Calculated properties

[r2SCAN+U] KCeP4O12 (space group P21): main component Vzz of the EFG tensor at K = 2.14 ×10²¹ V/m², ηQ(K) = 0.73, absolute value of eQV_zz/h at the potassium nucleus = 3.12 MHz, highest pure quadrupole resonance frequency of potassium = 1.70 MHz
[r2SCAN meta-GGA] MgCuZn11 (space group C2/m): main component Vzz of the EFG tensor at Mg = -0.23 ×10²¹ V/m², ηQ(Mg) = 0.54, absolute value of eQV_zz/h at the magnesium nucleus = 1.10 MHz, highest pure quadrupole resonance frequency of magnesium = 0.314 MHz, main component Vzz of the EFG tensor at Cu = 0.92 ×10²¹ V/m², ηQ(Cu) = 0.00
[r2SCAN+U+rVV10] Cs2TlCrBr6 (space group Fm-3m): main component Vzz of the EFG tensor at Cs = 0.00 ×10²¹ V/m², main component Vzz of the EFG tensor at Tl = -0.177 ×10²¹ V/m², ηQ(Tl) = 0.00, main component Vzz of the EFG tensor at Cr = 0.018 ×10²¹ V/m², ηQ(Cr) = 0.00, absolute value of eQV_zz/h at the chromium nucleus = 0.067 MHz
[r2SCAN+rVV10] CsRbInBr3 (space group Cmmm): main component Vzz of the EFG tensor at Cs = 0.68 ×10²¹ V/m², ηQ(Cs) = 0.82, absolute value of eQV_zz/h at the cesium nucleus = 0.057 MHz, highest pure quadrupole resonance frequency of cesium = 0.011 MHz, main component Vzz of the EFG tensor at Rb = -0.39 ×10²¹ V/m², ηQ(Rb) = 0.86
[r2SCAN meta-GGA] Cu6PS5Br (space group R3c): main component Vzz of the EFG tensor at P = -0.154 ×10²¹ V/m², ηQ(P) = 0.00, main component Vzz of the EFG tensor at Br = -14.8 ×10²¹ V/m², ηQ(Br) = 0.00, absolute value of eQV_zz/h at the bromine nucleus = 111 MHz, highest pure quadrupole resonance frequency of bromine = 55.3 MHz
[r2SCAN meta-GGA] AgCd3PS6 (space group Cc): main component Vzz of the EFG tensor at Ag = 6.86 ×10²¹ V/m², ηQ(Ag) = 0.63, main component Vzz of the EFG tensor at P = -0.53 ×10²¹ V/m², ηQ(P) = 0.80
[r2SCAN+rVV10] Te (space group R-3m): main component Vzz of the EFG tensor at Te = -3.14 ×10²¹ V/m², ηQ(Te) = 0.00 [observed: Te (P3121): field gradient asymmetry 0.64 (for Te, at 4.2 K, by Mössbauer spectroscopy, on a single crystal)]
[r2SCAN meta-GGA] D022 TaAl3: main component Vzz of the EFG tensor at Ta = -22.9 ×10²¹ V/m², ηQ(Ta) = 0.00, absolute value of eQV_zz/h at the tantalum nucleus = 1759 MHz, highest pure quadrupole resonance frequency of tantalum = 377 MHz
[r2SCAN meta-GGA] SrMoNiP2 (space group I-4m2): main component Vzz of the EFG tensor at P = 4.01 ×10²¹ V/m², ηQ(P) = 0.49
[r2SCAN meta-GGA] NbRh3Al2 (space group P4/mmm): main component Vzz of the EFG tensor at Nb = -1.71 ×10²¹ V/m², ηQ(Nb) = 0.00, absolute value of eQV_zz/h at the niobium nucleus = 13.2 MHz, highest pure quadrupole resonance frequency of niobium = 2.20 MHz, main component Vzz of the EFG tensor at Al = -0.20 ×10²¹ V/m², ηQ(Al) = 0.00
[r2SCAN meta-GGA] Sc3Pd4In4 (space group Immm): main component Vzz of the EFG tensor at In = -11.2 ×10²¹ V/m², ηQ(In) = 0.65, absolute value of eQV_zz/h at the indium nucleus = 209 MHz, highest pure quadrupole resonance frequency of indium = 33.6 MHz
[r2SCAN meta-GGA] ZrNi5Si2 (space group Immm): main component Vzz of the EFG tensor at Zr = -5.40 ×10²¹ V/m², ηQ(Zr) = 0.62, absolute value of eQV_zz/h at the zirconium nucleus = 23.0 MHz, highest pure quadrupole resonance frequency of zirconium = 6.47 MHz, main component Vzz of the EFG tensor at Si = 2.24 ×10²¹ V/m², ηQ(Si) = 0.09
[r2SCAN meta-GGA] Sr2InGa2 (space group P4/mbm): main component Vzz of the EFG tensor at Sr = 3.45 ×10²¹ V/m², ηQ(Sr) = 0.57, absolute value of eQV_zz/h at the strontium nucleus = 25.5 MHz, highest pure quadrupole resonance frequency of strontium = 4.13 MHz, main component Vzz of the EFG tensor at In = -5.04 ×10²¹ V/m², ηQ(In) = 0.00
[r2SCAN meta-GGA] La2Au4Al3Si (space group P-4m2): main component Vzz of the EFG tensor at La = 5.29 ×10²¹ V/m², ηQ(La) = 0.71, absolute value of eQV_zz/h at the lanthanum nucleus = 26.3 MHz, highest pure quadrupole resonance frequency of lanthanum = 5.34 MHz, main component Vzz of the EFG tensor at Si = -2.10 ×10²¹ V/m², ηQ(Si) = 0.00
[r2SCAN meta-GGA] Sr2GaIrO6 (space group P21/c): main component Vzz of the EFG tensor at Sr = 3.19 ×10²¹ V/m², ηQ(Sr) = 0.96, absolute value of eQV_zz/h at the strontium nucleus = 23.5 MHz, highest pure quadrupole resonance frequency of strontium = 3.61 MHz, main component Vzz of the EFG tensor at Ga = 3.89 ×10²¹ V/m², ηQ(Ga) = 0.20
[r2SCAN meta-GGA] Hf2GaSb3 (space group P-4m2): main component Vzz of the EFG tensor at Hf = 4.06 ×10²¹ V/m², ηQ(Hf) = 0.84, absolute value of eQV_zz/h at the hafnium nucleus = 331 MHz, highest pure quadrupole resonance frequency of hafnium = 65.5 MHz, main component Vzz of the EFG tensor at Ga = -11.0 ×10²¹ V/m², ηQ(Ga) = 0.00
[r2SCAN+rVV10] C9H12N6OS (space group P-1): main component Vzz of the EFG tensor at O = -12.8 ×10²¹ V/m², ηQ(O) = 0.76, absolute value of eQV_zz/h at the oxygen nucleus = 7.91 MHz, highest pure quadrupole resonance frequency of oxygen = 2.18 MHz, main component Vzz of the EFG tensor at S = -23.0 ×10²¹ V/m², ηQ(S) = 0.76
[r2SCAN meta-GGA] Sr3Ga3Ge2SbO14 (space group P321): main component Vzz of the EFG tensor at Sr = 4.11 ×10²¹ V/m², ηQ(Sr) = 0.45, absolute value of eQV_zz/h at the strontium nucleus = 30.3 MHz, highest pure quadrupole resonance frequency of strontium = 4.96 MHz, main component Vzz of the EFG tensor at Ga = -6.43 ×10²¹ V/m², ηQ(Ga) = 0.13
[r2SCAN meta-GGA] BaPt6Ga4 (space group P-6m2): main component Vzz of the EFG tensor at Ba = -3.28 ×10²¹ V/m², ηQ(Ba) = 0.00, absolute value of eQV_zz/h at the barium nucleus = 18.7 MHz, highest pure quadrupole resonance frequency of barium = 9.35 MHz
[r2SCAN meta-GGA] La3Ni2Ir7 (space group R-3m): main component Vzz of the EFG tensor at Ni = -0.45 ×10²¹ V/m², ηQ(Ni) = 0.00, absolute value of eQV_zz/h at the nickel nucleus = 1.76 MHz, highest pure quadrupole resonance frequency of nickel = 0.878 MHz
[r2SCAN meta-GGA] PdAg6Au2 (space group C2/m): main component Vzz of the EFG tensor at Pd = -0.62 ×10²¹ V/m², absolute value of eQV_zz/h at the palladium nucleus = 9.92 MHz, highest pure quadrupole resonance frequency of palladium = 2.97 MHz
[r2SCAN+rVV10] AgICl (space group C2/m): main component Vzz of the EFG tensor at Cl = -7.86 ×10²¹ V/m², ηQ(Cl) = 0.41, absolute value of eQV_zz/h at the chlorine nucleus = 15.5 MHz, highest pure quadrupole resonance frequency of chlorine = 7.98 MHz
[r2SCAN meta-GGA] VPd9Al2 (space group P4/mmm): main component Vzz of the EFG tensor at V = 1.43 ×10²¹ V/m², ηQ(V) = 0.00, absolute value of eQV_zz/h at the vanadium nucleus = 1.80 MHz, highest pure quadrupole resonance frequency of vanadium = 0.387 MHz, main component Vzz of the EFG tensor at Al = 0.05 ×10²¹ V/m², ηQ(Al) = 0.00
[r2SCAN+rVV10] C12H26Br2CaN6O8 (space group P-1): main component Vzz of the EFG tensor at Ca = 2.21 ×10²¹ V/m², ηQ(Ca) = 0.98, absolute value of eQV_zz/h at the calcium nucleus = 2.18 MHz, highest pure quadrupole resonance frequency of calcium = 0.419 MHz, main component Vzz of the EFG tensor at Br = -5.02 ×10²¹ V/m², ηQ(Br) = 0.58